DFT results

At the r²SCAN+U+rVV10 level, NiO2 in R-3m shows a vibrational entropy S_vib at T = 50 K of 1.5 J/(mol K), a vibrational entropy S_vib at T = 100 K of 6.0 J/(mol K), a vibrational entropy S_vib at T = 200 K of 19.8 J/(mol K), a vibrational entropy S_vib at T = 298 K of 35.7 J/(mol K), a vibrational entropy S_vib at T = 600 K of 76.5 J/(mol K) and a vibrational entropy S_vib at T = 1000 K of 111.9 J/(mol K).

At the r²SCAN+rVV10 level, the vanadium selenide VSe4 in C2/c shows a vibrational entropy S_vib at T = 50 K of 26.5 J/(mol K), a vibrational entropy S_vib at T = 100 K of 68.5 J/(mol K), a vibrational entropy S_vib at T = 200 K of 133.5 J/(mol K), a vibrational entropy S_vib at T = 298 K of 178.5 J/(mol K), a vibrational entropy S_vib at T = 600 K of 262.0 J/(mol K) and a vibrational entropy S_vib at T = 1000 K of 325.0 J/(mol K).

According to r²SCAN+rVV10, the tin arsenide Sn4As3 in R-3m has an energy above hull (E_hull) of 0.0 meV/atom, a cohesion energy of 3.38 eV per atom, a N(E_F) of 0.26 per eV per atom, a bare linear specific-heat coefficient γ_b of 4.20 mJ/(mol K²), a crystallographic density D_x of 6.66 g/cc and a formation energy E_f calculated with spin–orbit coupling (SOC) of -0.081 eV per atom. Measurements on it find a Sommerfeld coefficient of 6.657 mJ/(mol K²) (in a structure assigned to a non-centrosymmetric group, from 0.37 to 2 K, by heat capacity, on a single crystal).

According to r²SCAN+U, the strontium nickel platinum oxide Sr2NiPtO6 in C2/m has an energy above hull (E_hull) of 42 meV/atom, a N(E_F) of 0.36 per eV per atom, a bare linear specific-heat coefficient γ_b of 8.5 mJ/(mol K²), a crystallographic density D_x of 7.12 g/cc and a formation energy E_f calculated with spin–orbit coupling (SOC) of -1.818 eV per atom.